r²SCAN with spin–orbit coupling run on chalcopyrite GaAlAs2 (I-42d), holes finished: highest power factor over relaxation time (with a coefficient of at least 100 microvolt per K, 300 K) = 7.4 ×10¹⁰ W/(m K² s), highest power factor over relaxation time (with a coefficient of at least 100 microvolt per K, 600 K) = 33 ×10¹⁰ W/(m K² s)
r2SCAN run on AlB2-type TiB2 (P6/mmm), +3.6% uniaxial strain along [11-20] finished: volume = 8.7 Å³ per atom [lab value: unstrained TiB2 (P6/mmm): volume 8.59 Å³/atom (diffraction)]
r²SCANh run on BaZnOS (Cmcm) finished: calculated least direct gap = 3.70 eV
r²SCAN+rVV10 run on TlPdPuSe3 (Cmcm, no. 63) finished: sizes of spin moments (with spin-orbit coupling, Pd) = 0.24 μB, sizes of spin moments (with spin-orbit coupling, Pu) = 4.01 μB, sizes of spin moments (with spin-orbit coupling, Se) = 0.13 μB
r²SCAN+rVV10 run on GeAsTe3 (P-31m, no. 162) (remark: without LO-TO splitting) finished: highest zone-center phonon frequency = 300 cm⁻¹
r2SCAN run on Ti5Ru6Sb (Immm, no. 71) finished: mean Bader basin volume (Ti) = 9.2 Å³, mean Bader basin volume (Ru) = 18.9 Å³, mean Bader basin volume (Sb) = 16.9 Å³
r²SCAN+rVV10 run on Cs2Rb3CuSb2 (R-3m, no. 166) finished: hole mass (in the ab plane) = 2.1 m_e, hole mass (along c) = 3.2 m_e
r2SCAN run on RhGa4Al (I4/mcm, no. 140) finished: states at the Fermi level = 0.42 per eV per atom